DFT results

Bi₂PoSe₂ (space group R3m), atomically thin sheet, 3-layer by PET-MAD-S 1.6+D3(BJ) (machine-learned potential) -> energy of cleavage 0.5 J/m²
zinc-blende GaAs (space group F4̄3m), O_As-Si_Ga complex by HSE (remark: O_As–Si_Ga(-2) has rearranged away from the named sites; shallow levels aren't counted) -> lowest stable q -2 e
RbK4CuO2Se (space group P4/mmm) by r²SCAN -> lowest optical-branch frequency at the BZ center (negative for an imaginary mode) 58.15 cm^-1, orientationally averaged electronic relative permittivity εr,∞ 3.090, isotropically averaged refractive index n(λ → ∞) 1.758
GaN/AlₓGa₁₋ₓN (x = 0.4375) interface, coherently strained to (0001)-oriented AlN by HSE06 + SOC -> conduction band step from GaN to Al₀.₄₃₇₅Ga₀.₅₆₂₅N 0.524 eV, theoretical band gap of GaN 3.325 eV, theoretical band gap of Al₀.₄₃₇₅Ga₀.₅₆₂₅N 4.265 eV
Na3WF7 (space group Cm) by r2SCAN+U -> opposite-spin valence band edge below the VBM 2.96 eV, opposite-spin conduction band edge above the CBM 0.24 eV
InPt₆Ge (space group Fmmm) by vdW-DF-cx -> mean density of states in a window of roughly ±0.2 eV centred on EF 0.651 states/eV per atom
Rh₃Mg₂Sb (space group Cmmm) by r²SCAN -> resistivity–mean free path product along the worst axis 37.1 ×10⁻¹⁶ Ω m²
Fe2(SeO3)3 (space group P63/m), neutral Se vacancy, Se-rich by r2SCAN+U -> defect formation energy 5.1 eV
FeK₂Cl₂F₂ (space group C2/m) by HSE -> size of the largest magnetic moment inside any iron atomic sphere 3.34 Bohr magnetons
CaAs₂S₃O (space group Cm) by HSE -> theoretical energy gap 2.0 eV
PdTa₈ (space group I4/mmm) by GGA-PBEsol -> atomic volume 17 Å³ per atom
InRbTe₂ (space group I4/mcm) by r2SCAN + SOC -> Seebeck coefficient along a at zero doping and T = 600 K -515 μV/K, Seebeck coefficient along a at zero doping and T = 900 K -351 μV/K, Seebeck coefficient along c at zero doping and T = 600 K -688 μV/K, Seebeck coefficient along c at zero doping and T = 900 K -489 μV/K
Ag₃PO₄ (space group P4̄3n) by r²SCAN -> E_f -1.2 eV atom⁻¹; vs experiment: formation enthalpy -990 kJ/mol, or -1.28 eV/atom (cubic, 298 K)
LaYAl6 (space group R3m) by r²SCAN -> resistivity–mean free path product along the worst axis 27.2 ×10⁻¹⁶ Ω m²
Ga₄Pd₄Y₃ (space group C2/m), Ga_Pd (q = 0) center (9-fold site), 33-site supercell by r²SCAN -> mean radial displacement of the defect's first coordination shell (positive outward) 0.019 angstrom, max. displacement of host atoms 0.101 angstrom
PtAgLi₂F₈ (space group Cmmm) by r²SCAN -> magnetic moment 0.0 μ_B/atom
Ni2ZnAl (space group P4/mmm) by r²SCAN -> electron-phonon coupling strength 0.27, partial λ of the lowest three phonon branches relative to λ_tot 52 %, critical temperature for superconductivity 0.00 K, Tc^aniso 0.00 K, phonon-enhanced Sommerfeld coefficient 5.8 mJ/(K² mol of formula units), N(EF) for both spins 0.49 per eV per atom
Bi2Te2BrCl (space group P3m1) by r2SCAN+rVV10 -> basal-plane hole effective mass 1.1 m_e, mh* along c 0.65 m_e
BiSbOS2 (space group P4/nmm), +3% biaxial strain in the (001) plane, other dimensions held by r2SCAN+D3(BJ) -> ⟨dNN⟩ 2.469 angstrom, shortest O–neighbor distance in the first coordination shell 2.355 angstrom, maximum first-shell O–neighbour separation r_max 2.355 angstrom
SmPO4 (space group P6422) by r²SCAN -> shear elastic modulus 58.4 GPa, Young modulus 149 GPa, negative ratio of transverse to axial strain 0.28, crystallographic density Dx 4.53 g cm⁻³, bulk modulus 110 GPa, AU 0.27; vs experiment: SmPO4 (P21/c): shear modulus 62 GPa (polycrystal), Young's modulus 160 GPa (polycrystal), bulk modulus 127 GPa (polycrystal)
ZrGeTe₃Se (space group Cmc2₁), conduction electrons by r2SCAN + SOC (remark: The undoped crystal's own electrons and holes change the coefficient by 10 μV/K or more up to 10¹⁸ per cm³ at 600 K and up to 10¹⁹ at 900 K, and the second set's often at heavier doping and lower temperature too. Those values hang on the gap, and on giving electrons and holes the same relaxation time. r2SCAN usually makes a gap too narrow. HSE06 gives these bands a gap of 0.84 eV) -> 300 K Seebeck coefficient when doped to 1e+18 carriers per cubic centimeter -503 μV/K, 300 K Seebeck coefficient when doped to 1e+19 carriers per cubic centimeter -308 μV/K, 300 K Seebeck coefficient when doped to 1e+20 carriers per cubic centimeter -138 μV/K, 300 K Seebeck coefficient when doped to 1e+21 carriers per cubic centimeter -33 μV/K
AuV₈ (space group I4/mmm), (101) slab, slab thickness = 5.8 Å by HSE (remark: doubtful: it includes the strain energy of another functional's geometry) -> specific surface energy 2.6 J/m²
InFeMgO₄ (space group Imma) by r2SCAN+U -> shear elastic modulus 74.6 GPa, Young modulus 195 GPa, negative ratio of transverse to axial strain 0.31, crystallographic density Dx 5.32 g cm⁻³, bulk modulus 168 GPa, AU 0.15
Au₂Cs₄SbP (space group Amm2) by GGA-PBEsol -> atomic volume 37 Å³ per atom